DFT results

DFT-r2SCAN predicts that a silicon dopant on an arsenic site (SiAs) (site 3 of 5) in Al$_4$In$_2$PAs$_5$ [#8] (1 in 15) has a lattice parameter a of 13.60 angstrom, a unit-cell parameter b of 4.048 angstrom, a cell length c of 11.64 angstrom, a mean distance between the dopant and its 4 nearest neighbours of 2.499 angstrom and a change in cell volume per atom of 0.036 %. DFT-PBEsol predicts that In2Si2O7 [C2/m] (-1% uniaxial strain along [001]) has a lattice parameter a of 6.651 angstrom, a unit-cell parameter b of 8.696 angstrom, a cell length c of 4.684 angstrom, a density ρ of 4.997 g/cm³, an average nearest-neighbor distance ⟨d$_{NN}$⟩ of 1.723 angstrom and a shortest bond length from Si to its first coordination sphere of 1.619 angstrom. Experimentally, In2Si2O7 (C2/m) has a = 6.626, b = 8.604, c = 4.707 Å (single crystal, 300 K, single-crystal X-ray diffraction, on the paper's own axes). Experimentally, unstrained In2Si2O7 (C2/m) has a density of 5112 kg/m³.